Calculated properties

- Sr2CoReO6 (P21/c, monoclinic): r²SCAN+U C46 -1.2 GPa
- B20 manganese monogermanide, (1 0 0)-oriented surface, Mn-terminated, with Ge beneath: r²SCAN surface energy averaged over both terminations 1.01 J m-2, isotropic part of the mean tensile surface stress 1.2 N/m
- Ba2Mg4InSn3 (P-4m2, tetragonal): r²SCAN Sn 5s PDOS per atom integrated over occupied states 1.7, mean energy of the filled tin 5s states measured from the Fermi level -7.15 eV, Sn 5p PDOS per atom integrated over occupied states 4.1, mean energy of the filled tin 5p states measured from the Fermi level -1.80 eV
- Ca2MgFeO6 (C2/m, monoclinic): HSE06 computed bandgap E_g for a single spin orientation 2.94 eV
- ilmenite-type magnesium metagermanate, -1% uniaxial strain along [0001]: PBEsol cell volume per atom 10 A^3/atom [experiment: unstrained MgGeO3 (R-3): volume 9.67 Å³/atom (diffraction)]
- Fe5Si7 (I4mm): PBEsol cell parameter a 7.367 Å, c-axis lattice parameter 5.464 Å, mass density 5.328 g/cm3, mean nearest-neighbour (NN) spacing 2.277 Å, shortest center-to-vertex distance in the Fe coordination polyhedron 2.172 Å, longest Fe bond length in the first coordination shell 2.515 Å
- YPu3O8 (R-3m, rhombohedral): r²SCAN+U EFG tensor eigenvalue V_zz for Y 1.17 ×10²¹ V/m², Y quadrupolar asymmetry parameter η_Q 0.40
- Cs2BaCd2S4 (C2/m, monoclinic): r²SCAN+rVV10 mean net atomic charge of Cs from Bader analysis 0.81 e, mean net atomic charge of Ba from Bader analysis 1.45 e, mean net atomic charge of Cd from Bader analysis 0.82 e, mean net atomic charge of S from Bader analysis -1.17 e
- CeAuZn (Pnma, orthorhombic): r²SCAN net magnetization 0.0 μB/atom
- LaAg6Sn6 (Immm, orthorhombic): r²SCAN unscreened intraband plasma energy 4.77 eV, lowest bare plasma energy over all polarisations 4.23 eV, lowest volume plasmon energy E_p 11.85 eV, plasmonic figure of merit −ε′/ε″ at 633 nm 0.50, total solar absorptance of an opaque surface 30 %, daylight transmittance of a 10 nm film 20 %
- hexagonal zirconium(II) oxide: r²SCAN onset of interband transitions 0.71 eV, total solar absorptance of an opaque surface 51 %, daylight transmittance of a 10 nm film 14 %, energy width ΔE of the hyperbolic window 0.00 eV, ⟨ε_2^inter⟩ (800–2500 nm) 3.7
- Mg3MnTa3N8 (R-3m): r²SCAN density of states at the Fermi level with spin-orbit coupling 0.16 per eV per atom, atomization energy per atom with SOC 5.74 eV atom⁻¹
- stack of two PtTe2 monolayers: r²SCAN+rVV10 (remark: this method failed a lab check: work of separation) W_sep 0.385 J m-2
- HgCdO2 (R-3m, rhombohedral), point defect Hg_Cd, in equilibrium with the phases into which the crystal would decompose: r²SCAN with HSE06 band edges midgap formation energy 0.64 eV
- GaRuO4 (P21/c, monoclinic): r²SCAN heat of formation -1.5 eV atom⁻¹
- molybdenum dinitride (P-6m2, hexagonal), +1.5% biaxial strain in the (0001) plane: TPSS computed minimum direct band gap 0.993 eV
- Sr2MnSnO6 (I4/m), +2.4% biaxial strain in the (001) plane, other dimensions held: PBEsol (remark: without LO-TO splitting) highest optical phonon frequency at Γ 708 1/cm
- beta-FeB (Pnma): r²SCAN optical reflectivity R at 450 nm 49 %, optical reflectivity R at 550 nm 54 %, optical reflectivity R at 633 nm 57 %, optical reflectivity R at 650 nm 56 %
- Rb3PaNp2Te6 (C2/m): r²SCAN+rVV10 Pa-projected spin moment magnitude from a calculation with spin-orbit coupling 1.31 μB, Np-projected spin moment magnitude from a calculation with spin-orbit coupling 3.78 μB, net spin moment μ_S from a spin-orbit calculation 9.66 μB per formula unit
- TaMn12 (Fmm2, orthorhombic): r²SCAN Ta 5d PDOS per atom integrated over occupied states 4.2, mean energy of the filled tantalum 5d states measured from the Fermi level -1.98 eV, Mn 3d PDOS per atom integrated over occupied states 5.7, mean energy of the filled manganese 3d states measured from the Fermi level -3.01 eV
- CrRu5 (Cm, monoclinic), (0 1 0)-oriented surface, 6.7 Å film: PBEsol (remark: doubtful) mean nearest-neighbour (NN) spacing 2.496 Å, extent of the slab's atomic coordinates along the surface normal 5.188 Å, minimum distance between any two atoms 2.412 Å
- sodium rhodium nitrite (R-3m, rhombohedral): r²SCAN elastic shear modulus 17.9 GPa, elastic modulus (E) 46.3 GPa, Poisson ratio (ν) 0.29, mass density 2.77 g/cm3, incompressibility K 37.1 GPa, elastic anisotropy (universal index) 0.77
- HfCoPdZn (F-43m, cubic): r²SCAN optical reflectivity R at 450 nm 41 %, optical reflectivity R at 550 nm 52 %, optical reflectivity R at 633 nm 50 %, optical reflectivity R at 650 nm 51 %
- Y4GePS2 (P2/m, monoclinic): r²SCAN ħω_p 3.91 eV, v_F,rms 7.95 ×10⁵ m/s, ρ·λ 25.7 ×10⁻¹⁶ Ω m², minimum plasma frequency 3.86 eV, maximum plasma frequency 3.93 eV, ρλ product along the best axis 25.2 ×10⁻¹⁶ Ω m²